Computed values

r2SCAN run on fluorite-type lanthanum dihydride (Fm-3m, cubic), +1% (001) biaxial strain finished: softest optical mode frequency at q = 0 (negative if unstable) = 797.3 cm^-1, phonon-induced electrical resistivity parallel to the basal plane at 300 K = 22.65 uOhm cm, phonon-limited resistivity along the c axis at 300 K = 21.36 uOhm cm, EPC constant λ = 0.262, electronic MFP λe (T = 300 K) = 7.968 nm [experiment: unstrained LaH2 (Fm-3m): resistivity 30 μΩ cm (295 K)]
MACE-MPA-0 (machine-learned potential) run on RuCu2Al (F-43m, cubic) finished: softest optical mode frequency at q = 0 (negative if unstable) = 160.8 cm^-1
r2SCAN run on gamma-titanium aluminide, biaxially strained by +3% in the (001) plane, cell otherwise fixed finished: softest optical mode frequency at q = 0 (negative if unstable) = 262.6 cm^-1, phonon-induced electrical resistivity parallel to the basal plane at 300 K = 17.56 uOhm cm, phonon-limited resistivity along the c axis at 300 K = 30.00 uOhm cm, EPC constant λ = 0.408, electronic MFP λe (T = 300 K) = 5.295 nm [experiment: unstrained TiAl (phase not stated): resistivity 48.5 μΩ cm (fused sample)]
SevenNet-0 (machine-learned potential) run on In2BPAs2 (I-4m2, tetragonal) finished: softest optical mode frequency at q = 0 (negative if unstable) = 43.81 cm^-1